First-principles data

Formula & Space group & System & Theory & Remark & Result & observed \\
\hline
orthorhombic Ba4AgAuO6 & #63 & point defect V_Au & r2SCAN with HSE06 band edges & - & zero-phonon line energy E_ZPL for capture of an electron by the defect with charge -1 1.56 eV; Franck-Condon shift dFC for capture of an electron by a center of charge -1 0.39 eV; mean energy of the phonons coupled to electron capture by a center of charge -1 41 meV; lower bound on the Huang–Rhys factor S for electron capture in charge state -1 9.6; classical NMP barrier (e⁻ capture, initial charge state -1) 0.87 eV; PL peak position for radiative electron capture by the -1 charge state 1.16 eV & - \\
melt-quenched amorphous Si4N2O5 & - & point defect Ni_Si, mean of the individual site values & r²SCAN & the same calculation in HSE06 failed its lab check in oxides; a learned potential made the glass & acceptor ionization energy (0/-) 0.72 eV; E(-/2-) - E_VBM 2.48 eV & - \\
ZnO & - & (Na_Zn–N_O) defect complex & r²SCAN & - & metastable E(3+/2+) - E_VBM -0.59 eV; metastable E(2+/+) - E_VBM 0.37 eV; metastable E(+/0) - E_VBM -0.51 eV; metastable acceptor ionization energy (0/-) 0.25 eV & - \\
trigonal K2PuCl6 & #164 & - & HISS & - & average volume per atom 30.1 A^3/atom & K2PuCl6 (C2/m): volume = 31.14 Å³/atom (diffraction) \\
C4H14I2CoN2O6 & P21/c & - & HISS & - & average volume per atom 13.2 A^3/atom & - \\
monoclinic ScAu8Ga2 & #12 & - & r²SCAN & - & ⟨V_Bader⟩(Sc) 10.1 Å^3; ⟨V_Bader⟩(Au) 20.4 Å^3; ⟨V_Bader⟩(Ga) 12.8 Å^3 & - \\
monoclinic C6Br3F3 & #15 & - & r2SCAN+D3(BJ) & doubtful & hole effective mass (harmonic mean over directions) 3.342 m₀ & - \\
tetragonal Ba2Au2Al6Ge3 & #107 & - & r²SCAN & - & ε1 at 633 nm 12; optical dielectric constant (imaginary part, 633 nm) 16 & - \\
rhombohedral SrCaNF & #160 & point defect C_N, at the chemical potential limit most favorable to the defect & r2SCAN with HSE06 band edges & further charges may be stable & formation energy ΔEf with the Fermi level at the center of the bandgap 3.06 eV & - \\
tetragonal BaCuSeF & #129 & - & LDA & - & electron effective mass 0.41 m₀ & - \\
tetragonal Au2MgZn & #123 & - & SOGGA & - & average volume per atom 16.0 A^3/atom & - \\
rhombohedral BaCuZn2 & #160 & - & PET-OMAD-S (machine-learned potential) & - & C44 6.42 GPa; Hill-averaged Poisson ratio 0.339 & - \\